DFT results

PET-MAD-S 1.6 (machine-learned potential) run on CoHf₂N (Cmcm, No. 63), -1.6% [010] uniaxial strain finished: lowest optical phonon frequency at Γ (imaginary shown as negative) = 57.14 cm-1
r²SCAN run on Sr₄Al₂O₈ (P1, No. 1) finished: shear modulus μ = 31 GPa, Young's modulus = 81 GPa
r²SCAN+U run on BaNi3FeO8 (C2/m), at 300 K finished: median phonon group velocity (heat-carrying modes, κ_max direction) = 3.3 km s⁻¹, median relaxation time of heat-carrying phonons along the highest-κ direction = 5.5 ps
GGA-PBEsol run on Ru₂ZrBa₃O₉ (P6₃/mmc, No. 194), Bi_Ru defect, substituted fraction x = 1/4 finished: substitution energy E_sub = 1.3 eV
r²SCAN run on Co2Ni3 (I4/mmm) finished: nearest-neighbour Co–Co distance = 2.44 Å, nearest-neighbour Ni–Ni distance = 2.44 Å
r²SCAN run on Pt₃LaSi (I4mm, No. 107) (remark: metallic, and in good metals electrons carry most of the heat) finished: Pugh's ductility index (B/G) = 2.86, longitudinal speed of sound = 4.22 km s⁻¹, speed of sound (transverse waves) = 2.06 km s⁻¹, average sound velocity = 2.31 km s⁻¹, Debye temp. = 260 K, minimum lattice thermal conductivity = 0.66 W/mK [lab value: Pt3LaSi (tetragonal CePt3B-type, P4mm): Debye temperature 255 K (calorimetric, specific heat)]
r²SCAN with HSE06 band edges run on ZnCdGe₂P₄ (I4̄, No. 82), V_Ge defect, 2d position, fractional coordinates 0, 0.5, 0.75, optimal growth conditions for forming this defect finished: energy of defect formation with the Fermi level at the gap centre = 1.72 eV
LDA run on Sn3S2Se4 (P-3m1), +3% biaxial strain in the (0001) plane (remark: doubtful: it relaxed to a cell whose proportions differ from the given one's by over 8%) finished: lowest optical phonon frequency at Γ (imaginary shown as negative) = 23.87 cm-1